TlInS2-III (P63/mmc) by r2SCAN meta-GGA → electronic dielectric constant 8.79, lowest optical phonon frequency at Γ 33 1/cm, max. Gamma-point phonon frequency (incl. LO/TO splitting) 289 1/cm, mean infrared-active phonon frequency 66 1/cm [measured: TlInS2 (C2/c): electronic permittivity = 6.55 (in the basal plane, 300 K, Wemple-DiDomenico fit to the visible and near-infrared index)]
CuAu-ordered InGaP2 by r2SCAN meta-GGA → electronic dielectric constant 9.59
TbBiTe3 (R3m) by r2SCAN meta-GGA → electronic dielectric constant 13.35